Computed values

With r2SCAN+rVV10, we obtain for NaV2HSe2 (P4/mmm, #123) a density of 4.48 g/cm³ and a cohesive energy of 4.02 eV/atom.

Calculations on Zr2Cu (I4/mmm) with r2SCAN+rVV10 yield a plasmonic quality −ε1/ε2 at 633 nm of 0.03, a reflectance at 633 nm of 55 %, a transmittance of daylight through a film 10 nm thick of 18 %, a contrast of the reflectance between polarisations at 633 nm of 15 points and a ratio of the second-greatest to the greatest of the three principal plasma energies of 1.

With r2SCAN+rVV10, we obtain for RhZr3Te3 (P63/m) (remark: the magnetic order is undecided) a net moment of 0.17 μB/atom.

As measured, Li3As (P63/mmc) has a volume of 16.27 Å³/atom (diffraction). Calculations on Li3As (P6_3/mmc, #194) with RPBE yield a volume of 17.0 Å³/atom.

With PBEsol, we obtain for GeS2 (I-42d, #122) (in the GeSe2 lattice) a mean electron mass of 0.55 m_e.

With PBEsol, we obtain for MgZnO2 (P-6m2) a shear modulus (Hill average) of 51.80 GPa, a Young's modulus (Hill average) of 138.8 GPa, an elastic constant C11 of 195.9 GPa, an elastic constant C12 of 138.0 GPa and an elastic constant C13 of 101.0 GPa.

With r2SCAN+rVV10, we obtain for ScHfBe4C4 (P-3m1, #164) a shear modulus of 177 GPa and a Young's modulus of 412 GPa.

Calculations on InCu2Sb (P-6m2) with PET-MAD-S 1.6 (machine-learned potential) yield a lowest optical phonon at the zone centre (negative if imaginary) of 98.51 cm⁻¹.

With r2SCAN, we obtain for Ba7PdZn (C2/m, #12) an energy of formation of -0.15 eV/atom.

With r2SCAN, we obtain for Li3AuC4 (R-3m) a calculated band gap of 2.14 eV.

With r2SCAN+D4, we obtain for HgHI (P4/nmm) a density of 5.74 g/cm³ and an energy above competing phases of 145 meV/atom.

Calculations on Ca2TeI2 (P-3m1, #164) with r2SCAN+rVV10 yield a density of 4.14 g/cm³, an energy above competing phases of 2 meV/atom and a cohesive energy of 3.85 eV/atom.